Computed values

Within r2SCAN meta-GGA, MnFe2Al (space group Fm-3m) (remark: not the ground state; doubtful; without LO-TO splitting) is found to have an ω_max(Γ) of 316 1/cm. Within DFT (PBEsol), CdCu4Sc (space group F-43m, no. 216) (biaxially strained by -2.4% in the (110) plane) (remark: without LO-TO splitting) is found to have an ω_max(Γ) of 337 1/cm. Within r2SCAN meta-GGA, CaP (space group P-62m, no. 189) (remark: without LO-TO splitting) is found to have an ω_max(Γ) of 437 1/cm. Ir2ZnZr (space group P4/mmm, no. 123) was studied in HSE12s (remark: without LO-TO splitting), where its ω_max(Γ) equals 224 1/cm. CaZn3Te4 (space group Pm) was studied in r2SCAN+D3(BJ)-ATM (remark: without LO-TO splitting), where its ω_max(Γ) equals 232 1/cm. Cl5Cs2ISn (space group I4mm, no. 107) was studied in DFT (PBEsol) (remark: without LO-TO splitting), where its ω_max(Γ) equals 290 1/cm. Within r2SCAN meta-GGA, CCr (space group Fm-3m, no. 225) (biaxially strained by -0.8% in the (110) plane) (remark: without LO-TO splitting) is found to have an ω_max(Γ) of 462 1/cm. AlC2Ta3 MAX phase (+1.5% axial strain in the [0001] direction) was studied in HSE06 hybrid DFT (remark: without LO-TO splitting), where its ω_max(Γ) equals 714 1/cm. orthorhombic MnNdO3 was studied in r2SCAN+U (remark: without LO-TO splitting), where its ω_max(Γ) equals 601 1/cm. Experiment gives it a highest zone-centre phonon of 606.2 cm⁻¹ (polarized micro-Raman at room temperature). Within DFT (PBEsol), V8Pt (space group I4/mmm) (remark: without LO-TO splitting) is found to have an ω_max(Γ) of 346 1/cm. Bi4GeSe7 (space group P-3m1, no. 164) was studied in r2SCAN+rVV10 (remark: has imaginary modes; without LO-TO splitting), where its ω_max(Γ) equals 186 1/cm. Ag2GePbSr (space group Imm2, no. 44) (keeping the SrAg2GaGe lattice) was studied in DFT (PBEsol) (remark: without LO-TO splitting), where its ω_max(Γ) equals 272 1/cm.